formula; space group; system; theory; remark; result; experimental value
Zn2Mn3O8; P63mc; -; r2SCAN+U; -; local magnetic moment on Mn 2.62 Bohr magnetons; -
Cs4V2O7; C2/m; -; HSE06 hybrid DFT; -; calculated energy band gap 5.14 eV; -
CuRhTi4; #65; -; HSE06 hybrid DFT; -; "average DOS within approximately ±0.2 eV of the Fermi level 0.349 states/eV per atom; GH 73.18 GPa; E_Hill 190.3 GPa; Poisson's ratio (Hill) 0.300; longitudinal wave velocity of the polycrystalline aggregate 6.261 km s⁻¹; transverse acoustic velocity vT in polycrystalline form 3.346 km s⁻¹"; -
ordered InAs0.25P0.75; #38; -; HSE06+SOC; -; "intrinsic Seebeck coefficient at 600 K with DOS scattering -876 uV/K; intrinsic Seebeck coefficient at 900 K with DOS scattering -575 uV/K"; -
Al2CaBa2As4; #12; As monovacancy, site 4i at 0.47 0 0.25; DD-RSH-CAM; further charges may be stable; "(+1/0) level relative to the valence band maximum 0.89 eV; (+1/0) level's depth below the conduction band minimum 0.01 eV"; -
ThIr2Si2; P4/nmm; -; r2SCAN meta-GGA; -; "Th 6d projected DOS at the Fermi level (states/eV per Th atom) 1.01; Th 5f projected DOS at the Fermi level (states/eV per Th atom) 0.29; Ir 5d projected DOS at the Fermi level (states/eV per Ir atom) 0.29; Si 3p projected DOS at the Fermi level (states/eV per Si atom) 0.24"; -
VBaTeO6; #163; at 600 K; r2SCAN meta-GGA; -; "median mean free path of heat carriers 7.9 nm; κ-weighted median phonon speed 2.6 km s⁻¹; median lifetime of the phonons responsible for heat conduction 3.5 ps"; -
Sc6N2S; C2/m; -; r2SCAN meta-GGA; -; "11 component of the elastic stiffness tensor in Voigt notation 116 GPa; 12 component of the elastic stiffness tensor in Voigt notation 54.3 GPa; 13 component of the elastic stiffness tensor in Voigt notation 85.5 GPa; 22 component of the elastic stiffness tensor in Voigt notation 197 GPa; 23 component of the elastic stiffness tensor in Voigt notation 35.7 GPa; 33 component of the elastic stiffness tensor in Voigt notation 127 GPa"; -
C8H16CuN2O5; Pmmn; -; r2SCAN+rVV10; -; electron effective mass along the b axis 13 mₑ; -
Cd12Ge17B8O58; P-4; -; r2SCAN+rVV10; -; "a-axis length 14.915 Å; cell length c 4.689 Å"; a = 14.928, c = 4.697 Å (293 K, diffraction)
VCrPbO5; #15; -; r2SCAN+U shifted to the HSE06 gap; -; "real part of the refractive index at 589 nm with the electric field 12° off the a axis 2.31; principal index of refraction at λ = 589 nm with vibration direction 37° from c 2.32; refractive index at 589 nm for light polarized along b 2.40"; -
Co2RhAl3; Cmmm; on the lattice of Ru2RhAl3; DFT (PBEsol); -; lowest zone-centre optic mode frequency (negative when imaginary) 127.7 cm-1; -